formula, source, conventional cell volume
"BiCuSeO (ZrCuSiAs-type tetragonal, P4/nmm, 8 atoms per cell, ceramic, 300 K, XRD Rietveld refinement)", measured, "137.2 Å³, or 17.14 Å³ per atom"
"VAs2Pb2O9 (P21/c, Z = 4, 293 K, diffraction)", measured, "750.1 Å³, or 13.39 Å³ per atom"